Formula & Symmetry & System & lab value & Method & Remark & Result \\
\hline
BN & F-43m & -0.5% biaxial strain in the (001) plane & BN (hexagonal (layered), P63/mmc): smallest direct gap = 6.42 eV (film, 300 K, photocurrent excitation spectroscopy) & PBEsol+D3(BJ) & - & computed minimum direct band gap 8.881 eV \\
SrPtBi & Pnma & - & - & PBE & - & V/N 26.7 Å^3/atom \\
LiUSiO₅ & Pnma & - & - & r²SCAN & - & density 5.30 g/cc; ΔE vs. competing phases 6 meV per atom; cohesive energy 6.37 eV per atom \\
CdSnTeO6 & P312 & - & - & r2SCAN+rVV10, averaged at 300 K & - & average hole effective mass 3.44 m0 \\
Cu2SiO3 & Cmc21 & - & - & PBEsol & without LO-TO splitting & ω_max(Γ) 1020 1/cm \\
B2 PdCu & Pm-3m & +1% uniaxial strain along [110] & unstrained PdCu (Pm-3m): volume = 13.34 Å³/atom (diffraction) & r²SCAN & - & V/N 13.3 Å^3/atom \\
CoSc₃O₆ & R3 & - & - & r2SCAN+rVV10 & - & V/N 10.7 Å^3/atom \\
BaScO2F & P4/mmm & - & - & r²SCAN & without LO-TO splitting & ω_max(Γ) 500 1/cm \\
Pa₂NTe₂ & P-3m1 & - & - & vdW-DF-cx & the magnetic order is undecided & maximum on-site magnetic moment 0.23 μB; magnetization 0.07 T; magnitude of the spin polarization at the Fermi level 23 %; FM stabilisation energy against the most favourable competing order 0.0 meV per magnetic atom \\
Sillén-type BaBiO2Br & Cmcm & - & - & HSE06 & - & computed band-gap energy 4.25 eV \\
KLi₂ThP₂ & R-3m & - & - & r²SCAN & - & heat of formation -0.98 eV per atom \\
tetragonal WSi2 & I4/mmm & (001) surface, 15.7 Å film & WSi2 (I4/mmm): work function = 4.7 eV (approximate mid-value of reported values) & PBE & - & electron work function 4.49 eV \\
Cs₂CrS₂ & Ibam & - & - & PBE & - & maximum on-site magnetic moment 2.91 μB; magnetization 0.00 T; FM stabilisation energy against the most favourable competing order -123 meV per magnetic atom \\
fergusonite LuTaO₄ & C2/c & - & LuTaO4 (P2/c): volume = 11.92 Å³/atom (diffraction) & r²SCAN & - & V/N 11.8 Å^3/atom \\
OsGaAl & P4/nmm & - & - & HSE06 & - & computed smallest valence-to-conduction band separation at the same k-point 1.11 eV \\
Tl₄GeS₄ & Cc & - & volume = 27.51 Å³/atom (diffraction) & r2SCAN+rVV10 & - & V/N 27.3 Å^3/atom \\
RbKMnCl₅ & P4/nmm & - & - & r2SCAN+U & - & heat of formation -1.80 eV per atom \\
Li₂CdSiS₄ & Pmn2₁ & - & - & r²SCAN & - & maximum thickness-extensional electromechanical coupling k_t² 2.2 %; piezoelectric charge coefficient d33 along the direction of its maximum 6.8 pC/N; e33,max 0.35 C/m2; largest transverse piezoelectric stress coefficient e31,f of a film clamped in plane 0.34 C/m2; g33,max 96.1 mV m/N; largest ratio of the squared effective piezoelectric coefficient e31,f to the absolute permittivity 1.7 GPa \\
ZnTe & F-43m & +1.5% biaxial strain in the (001) plane & unstrained ZnTe (F-43m): volume = 28.08 Å³/atom (diffraction) & PBE & - & V/N 29.9 Å^3/atom \\
Ba₂CaCl₆ & Immm & - & - & HSE06 & - & computed smallest valence-to-conduction band separation at the same k-point 6.54 eV \\
Bi₃Te₂Se & P3m1 & +0.5% biaxial strain in the (0001) plane & - & HSE06@PBE & doubtful: the gap is so narrow that the bands may be crossed or inverted & computed band-gap energy 0.04 eV \\
antifluorite Mg₂Sn & - & -1.5% biaxial strain in the (001) plane & unstrained Mg2Sn (Fm-3m): density = 3.53 g/cm³ (298 K) & PBEsol & - & density 3.689 g/cc; avg. NN distance rNN 2.903 Å; minimum first-shell coordination distance d_min of Sn 2.903 Å; longest center-to-vertex distance in the Sn coordination polyhedron 2.903 Å; ε⊥ (normal to the (001) plane) 1.124 % \\
Nb₄H₇ & P-43m & - & - & r²SCAN & - & bulk modulus B0 188 GPa \\
Ni11Fe4S16 & P-3m1 & transition: Curie & - & r2SCAN linear response, Monte Carlo & - & linear-response Curie temperature TC 652 K \\